Reported measurements

compound, source, cell volume [Å³]
"Rb2CrO4 (Pnma, Z = 4, diffraction)", experimental, 521.1
"RbNpS2O8 (P21/c, Z = 4, 296 K, diffraction)", experimental, 684.4
"C8H9BrN2O (P21, 42 atoms per cell, 296 K, diffraction)", experimental, 441.9
"RuPbO3 (Pnma, 20 atoms per cell, 290 K, powder diffraction)", experimental, 245.6
"N2H14PbC4I6 (P21/c, Z = 2, 293 K, diffraction)", experimental, 965.3
"CeH18C5ClO10 (P-1, 70 atoms per cell, 100 K, diffraction)", experimental, 655.7
"In3Sc (Cu3Au type, Pm-3m, Z = 1)", experimental, 89.73
"Co3V2O8 (orthorhombic Kagome-staircase, Cmce, 52 atoms per cell, 300 K, Cmca setting, powder XRD)", experimental, 575.5
"CdH8C4N8Cl2 (P21/c, Z = 2, 298 K, diffraction)", experimental, 544.9
"YbCl2 (Pbca, 24 atoms per cell, diffraction)", experimental, 614.6
"H6C2N2O (P212121, 44 atoms per cell, 8 K, diffraction)", experimental, 390
"FeAs2 (Pnnm, 6 atoms per cell, diffraction)", experimental, 91.41
"CsB3O5 (P212121, 36 atoms per cell, diffraction)", experimental, 485.5
"BaFeO2F (6H perovskite, P63/mmc, 30 atoms per cell)", experimental, 408.8
"NiO (low-temperature rhombohedral, R-3m, hexagonal axes, 6 atoms per cell)", experimental, 54.68
"CaZn5 (P6/mmm, 6 atoms per cell)", experimental, 105.8